B20 CoGe [P2$_1$3]; r²SCAN (remark: the magnetic order is undecided); magnetic moment: 0.00 μB/atom
CuRe$_2$O$_8$ [P-1]; r2SCAN+U+rVV10; volume: 15.2 Å³/atom
NpTi$_2$O$_6$ [C2/m]; r2SCAN+U; density: 6.37 g/cm³; energy above competing phases: -12 meV/atom
SrNi$_2$P$_4$ [Fddd]; r²SCAN; mean interband ε2 from 800 to 2500 nm: 19
Ca$_3$Ni$_2$In$_5$ [P4/mbm]; r²SCAN; unscreened plasma energy of free electrons: 3.75 eV; least unscreened plasma energy over polarisations: 3.24 eV; lowest plasmon: 12.02 eV; plasmonic quality −ε1/ε2 at 633 nm: 0.34; sunlight absorbed by an opaque piece: 37 %; daylight through a 10 nm film: 26 %
FeOsO$_4$ [I4$_1$md]; r2SCAN+U; vibrational free energy (50 K): 71 meV/atom; vibrational free energy (100 K): 70 meV/atom; vibrational free energy (200 K): 63 meV/atom; vibrational free energy (298 K): 48 meV/atom; vibrational free energy (600 K): -31 meV/atom; vibrational free energy (1000 K): -190 meV/atom
Ba4FeCoO6 [C2/m]; CHGNet 0.3.0 (machine-learned potential); shear modulus (Hill average): 25.09 GPa; Young's modulus (Hill average): 65.90 GPa; highest zone-centre vibration of the computed cell: 401.4 cm⁻¹; energy of mixing from Ba2FeO3 and Ba2CoO3 in the Immm structure: -4.270 meV/atom; Poisson's ratio (Hill average): 0.313; longitudinal speed of sound in a polycrystal: 3.999 km/s
Si$_2$Ge$_3$C [Imm2], +2.25% shear strain between [010] and [100]; LDA (remark: without LO-TO splitting); highest zone-center phonon: 656 cm-1
SrMn(PO$_4$)$_2$ [P-1]; r2SCAN+U; hole mass (at 2° from a): 1.6 m_e; hole mass (at 10° from c): 29 m_e
HfTiSi [P-62m]; r²SCAN; states at the Fermi level: 0.42 per eV per atom
CsDyS$_2$ [R-3m]; r2SCAN+rVV10 and r2SCAN; mean longitudinal polar phonon: 33 meV
Ca2Pd2Zn3 [C2/m]; r²SCAN; states at the Fermi level: 0.44 per eV per atom
Ta$_2$Sn$_2$S$_7$Se [P3m1], +1.5% uniaxial strain along [11-20]; HSE06+D3(BJ); density of states within about 0.4 eV of the Fermi level: 0.240 states/eV per atom; energy relative to the unstrained cell: 1.949 meV/atom; uniaxial stress, positive in tension: 2.048 GPa
CsSbS$_2$ [P2$_1$/c], on the r2SCAN+rVV10 structure; B3LYP; calculated least direct gap: 3.22 eV
BaIn$_2$Se$_4$ [Fddd]; HSEsol; calculated band gap: 2.63 eV [measured: band gap = 2.62 eV (single crystal, 11 K, optical energy gap)]
La$_3$IrAl$_3$Sn$_2$ [P-62m]; r²SCAN (remark: metallic, and in good metals electrons carry most of the heat); bulk over shear modulus: 1.69; longitudinal sound speed: 4.35 km/s; transverse sound speed: 2.50 km/s; mean sound speed: 2.78 km/s; Debye temperature: 284 K; minimum lattice thermal conductivity: 0.61 W/(m K)
Ti$_2$Mn$_3$Ge [P6$_3$/mmc]; r²SCAN; mean Bader charge (Ti): 1.21 e; mean Bader charge (Mn): -0.43 e; mean Bader charge (Ge): -1.13 e
La$_2$SiO$_4$(CN$_2$) [P2$_1$/c], electrons; r2SCAN + SOC (remark: The electrons are so heavy that they may hop rather than move in bands, which the calculation assumes); Seebeck coefficient at 600 K (doping 1e+18 per cm³): -840 μV/K; Seebeck coefficient at 600 K (doping 1e+19 per cm³): -642 μV/K; Seebeck coefficient at 600 K (doping 1e+20 per cm³): -444 μV/K; Seebeck coefficient at 600 K (doping 1e+21 per cm³): -245 μV/K
Ag$_2$UO$_2$F$_4$ [C2/m]; r²SCAN; energy above hull: 15 meV/atom; cohesive energy: 4.70 eV/atom; density: 7.35 g/cm³; formation energy with spin-orbit coupling: -2.443 eV/atom
Au(111) on Ga2O3(01−12) (corundum structure); r2SCAN+rVV10 (remark: this method failed a lab check: a work of adhesion's change between two substrates); work of separation: 1.11 J/m²; work of adhesion (at most twice the metal's surface energy): 1.11 J/m²; contact angle: 95.3 degrees
BaCuScTe$_2$Se [Cmcm], scandium-site vacancy (V$_{\mathrm{Sc}}$); r2SCAN+rVV10 with HSE06 band edges (remark: further charges may be stable); transition level above valence band (-1/-3): 0.27 eV; transition level below conduction band (-1/-3): 0.75 eV
Sn$_4$TeSe$_3$ [Pm]; r2SCAN+rVV10; calculated least direct gap slope with log volume: 1.87 eV; hydrostatic bulk modulus: 27.7 GPa
HfGe$_4$S$_6$ [R3c]; r2SCAN+rVV10; magnetic moment: 0.00 μB/atom
amorphous Ga50Ge30W20 oxide; r2SCAN+rVV10 (remark: a learned potential made the glass); mean Born charge (Ga): 3.13 e; mean Born charge (Ge): 3.38 e; mean Born charge (O): -1.83 e; mean Born charge (W): 4.88 e